Computed values

Calculations on a P dopant on a Ge site (PGe) (site 2 of 2) in GeNO2 [Pm] (on 1 of 8 sublattice sites) with DFT (LDA) yield a calculated maximum bandgap in the neighbourhood of the Fermi energy of 2.638 eV and a calculated ε(lowest unoccupied) − ε(highest occupied) of 0.000 eV.
With M05-2X, we obtain for PbBiO2F [P21/m] a calculated maximum bandgap in the neighbourhood of the Fermi energy of 5.896 eV and a calculated ε(lowest unoccupied) − ε(highest occupied) of 5.896 eV.
Calculations on a Sn dopant on a S site (SnS) (site 8 of 8) in ZnS [P3m1] (on 1 of 24 sublattice sites) with r2SCAN+D3(BJ) yield a calculated maximum bandgap in the neighbourhood of the Fermi energy of 0.575 eV and a calculated ε(lowest unoccupied) − ε(highest occupied) of 0.177 eV. Experiment gives undoped ZnS (β (cubic)) a band gap of 3.6 eV (direct).
With rVV10+U, we obtain for a Cu dopant on a Sn site (CuSn) in SnS2 [Fd-3m] (doped with 6.25% copper) a calculated maximum bandgap in the neighbourhood of the Fermi energy of 0.343 eV and a calculated ε(lowest unoccupied) − ε(highest occupied) of 0.000 eV. Measurements on undoped SnS2 (P-3m1) find a band gap of 2.28 eV (single crystal, 300 K, indirect, XPS and IPES).
With DFT-HSE06, we obtain for a Zn dopant on an Al site (ZnAl) in TaIrCoAl [R3m] (on 1 of 8 sublattice sites) (remark: doubtful: the moment doesn't fit the electron count, so bands are partly filled on this k-mesh) a calculated maximum bandgap in the neighbourhood of the Fermi energy of 0.772 eV, a calculated ε(lowest unoccupied) − ε(highest occupied) of 0.000 eV, a total magnetic moment per cell of 0.752 μ_B and a largest local magnetic moment (spin contribution) of 1.856 μ_B.
With DFT-HSE06, we obtain for Sr4TiCoO8 [Cmmm] a calculated maximum bandgap in the neighbourhood of the Fermi energy of 2.400 eV, a calculated ε(lowest unoccupied) − ε(highest occupied) of 2.400 eV and a largest local magnetic moment (spin contribution) of 0.997 μ_B.
Calculations on an Ag dopant on an Au site (AgAu) in ScAuSnS2Se [Cmcm] (on 1 of 6 sublattice sites) with DFT-HSE06 (remark: doubtful: the cells may differ in a second way, such as a distortion that only some of them made, so their differences needn't come from the stated change) yield a calculated maximum bandgap in the neighbourhood of the Fermi energy of 1.004 eV and a calculated ε(lowest unoccupied) − ε(highest occupied) of 1.004 eV.
With r2SCAN0, we obtain for Mo substituting for Bi in Ca2AlBiO6 [P21/c] (1 in 4) a calculated maximum bandgap in the neighbourhood of the Fermi energy of 2.126 eV, a calculated ε(lowest unoccupied) − ε(highest occupied) of 1.936 eV, a total magnetic moment per cell of 1 μ_B and a largest local magnetic moment (spin contribution) of 0.185 μ_B.
Calculations on Hf3ZrS6Se2 [Pm] with HSE06+D3(BJ) yield a calculated maximum bandgap in the neighbourhood of the Fermi energy of 1.487 eV and a calculated ε(lowest unoccupied) − ε(highest occupied) of 1.487 eV.
Calculations on Ga7P3As4 [Imm2] with mBEEF yield a calculated maximum bandgap in the neighbourhood of the Fermi energy of 1.441 eV and a calculated ε(lowest unoccupied) − ε(highest occupied) of 1.441 eV.
With DFT-HSE06, we obtain for an I dopant on a Se site (ISe) (site 2 of 2) in LaCu2BiO2Se2 [P4mm] (on 1 of 8 sublattice sites) a calculated maximum bandgap in the neighbourhood of the Fermi energy of 0.548 eV and a calculated ε(lowest unoccupied) − ε(highest occupied) of 0.000 eV.
With DFT-HSE06, we obtain for K2PbZrSe4 [P2/m] a calculated maximum bandgap in the neighbourhood of the Fermi energy of 1.009 eV and a calculated ε(lowest unoccupied) − ε(highest occupied) of 1.009 eV.
With DFT-r2SCAN, we obtain for a neutral Mg vacancy (VMg) (site 1 of 3) in Mg3Ga2O6 [R3m] (supercell of 33 atoms) a calculated maximum bandgap in the neighbourhood of the Fermi energy of 2.228 eV and a calculated ε(lowest unoccupied) − ε(highest occupied) of 0.000 eV.
Calculations on a Pt dopant on a Ga site (PtGa) in wolframite-type GaTaO4 (on 1 of 4 sublattice sites) with SCAN0 (remark: doubtful) yield a calculated maximum bandgap in the neighbourhood of the Fermi energy of 2.376 eV. In the lab, undoped GaTaO4 (P2/c) shows a band gap of 4.61 eV (powder, diffuse reflectance).
Calculations on a Sc dopant on a Bi site (ScBi) in trirutile-type MgBi2O6 (on 1 of 8 sublattice sites) with DFT-HSE06 (remark: doubtful: the run may have ended in a false, metastable or unconverged electronic or spin state) yield a calculated maximum bandgap in the neighbourhood of the Fermi energy of 0.289 eV and a calculated ε(lowest unoccupied) − ε(highest occupied) of 0.000 eV. Experiment gives MgBi2O6 (P42/mnm) a band gap of 1.8 eV (approximate, n-type conducting).
With DFT-HSE06, we obtain for a neutral I-on-Br antisite (IBr) in a sheet of AcFBrI (supercell of 36 atoms) a calculated maximum bandgap in the neighbourhood of the Fermi energy of 4.680 eV and a calculated ε(lowest unoccupied) − ε(highest occupied) of 4.680 eV.